First-principles data

compound	space group	system	method	remark	result	experiment
WMoN₂	P3m1	neutral vacant Mo site (site 2 of 2), 32-atom supercell, elemental reference states	DFT-PBE	-	energy of formation -0.46 eV	-
chalcopyrite CuFeS₂	-	-	DFT-r2SCAN	-	largest atom-resolved magnetic moment 3.36 Bohr magnetons; saturation magnetization 0.00 T; magnetic energy difference ΔE = E_other − EFM (lowest-energy other order) -392 meV per magnetic atom	ordered moment 3.85 μB (chalcopyrite, tetragonal, for Fe, powder neutron diffraction)
Mg₂IrSn₂	I4₁/amd	-	r²SCAN, for the best-conducting or the mean polarisation	above a zero of ε1 at 1.52 eV that is too damped to count	energy of the first plasmon for the polarisation of highest conductivity or averaged over polarisations 14.70 eV	-
LuBi2O4Br	P4/mmm	-	DFT-PBEsol	-	lowest zone-center optical phonon frequency (negative if imaginary) 58.59 1/cm; average κL at 300 K 6.341 W/(m K); lattice contribution to the thermal conductivity normal to the c axis at 300 K 8.801 W/(m K); lattice thermal conductivity κL along c at 300 K 1.421 W/(m K); average lattice thermal conductivity of the isotopically pure crystal at 300 K 6.360 W/(m K)	-
ZrTe₂	-	two-dimensional structure, bilayer, 0° twist, Te atop Zr	DFT (LDA)	-	near-Fermi-level density of states (DOS, window half-width ≈ 0.2 eV) 0.328 states/eV per atom	-
SnNb2CCl2	P-3m1	-	r²SCAN+rVV10	-	magnetic moment 0.00 μB per atom	-
CsRuO3	P63/mmc	-	DFT-r2SCAN	-	D_calc 5.18 g/cc; ΔE vs. competing phases 10 meV/atom; atomisation energy per atom 4.50 eV atom⁻¹	-
chalcopyrite CuAlS2	I-42d	carriers: electrons	a model fitted to full electron-phonon transport (PBEsol, on bands fitted to HSE06's)	-	highest direction-averaged electron power factor (PF), modelled by a fit to full matrix elements 16 μW/(cm K²)	-
Fe₂OCl₄	C2/m	-	r²SCAN+U+rVV10	-	enthalpy of formation -1.10 eV atom⁻¹	-
SiC(010) surface	Cm	t_film = 5.6 Å	DFT-PBE	-	vacuum work function 4.83 eV	SiC (hexagonal, P63mc): work function 4.4 eV (300 K)
AcBiTe	P4/nmm	-	DFT-r2SCAN	-	D_calc 8.73 g/cc; ΔE vs. competing phases -78 meV/atom; atomisation energy per atom 4.13 eV atom⁻¹; D(EF) 0.09 per eV per atom	-
CsNbO₃	P1̄	-	r²SCAN+rVV10	-	magnetic moment 0.00 μB per atom	-
K₂NaSbF₆	Fm3̄m	-	DFT-r2SCAN	-	cell volume per atom 16.9 Å³ per atom	-
TaHS	P3̄m1	-	DFT-r2SCAN	-	D_calc 8.45 g/cc; atomisation energy per atom 5.16 eV atom⁻¹; D(EF) 0.124 per eV per atom	-
LiPbF₃	Pm3̄m	using the LiBaF₃ cell parameters	PET-MAD-S 1.6 (machine-learned potential)	without LO-TO splitting	ω_max(Γ) 393 1/cm	-
Sr₂TaMoO₆	P2₁/c	-	DFT-r2SCAN	-	D_calc 6.99 g/cc; atomisation energy per atom 6.40 eV atom⁻¹	-
hcp Hf	P6₃/mmc	-	DFT-PBE	-	lowest zone-center optical phonon frequency (negative if imaginary) 81.13 1/cm	-
HfTiC₂	P4/mmm	-	DFT-PBEsol	-	incompressibility 255 GPa	-
TaNbO₂Cl₄	Cm	-	r²SCAN+rVV10	-	wavenumber of the softest optical phonon -79 1/cm; highest Γ-point phonon frequency including LO–TO splitting 865 1/cm	-
InSbO₂	Imma	-	HSE06+D3	-	magnetic moment 0.00 μB per atom	-
cubic antiperovskite MgCNi₃	-	-	DFT-PBE	-	near-Fermi-level density of states (DOS, window half-width ≈ 0.2 eV) 0.895 states/eV per atom	-
BaOsGe₃	I4mm	-	DFT-r2SCAN	-	cell volume per atom 21.7 Å³ per atom	-
Li₂PdF	R3̄m	-	DFT-r2SCAN	-	cell volume per atom 11.0 Å³ per atom	-
SrCaTi₂O₆	Imm2	-	TASK	-	calculated lowest direct bandgap 3.027 eV	-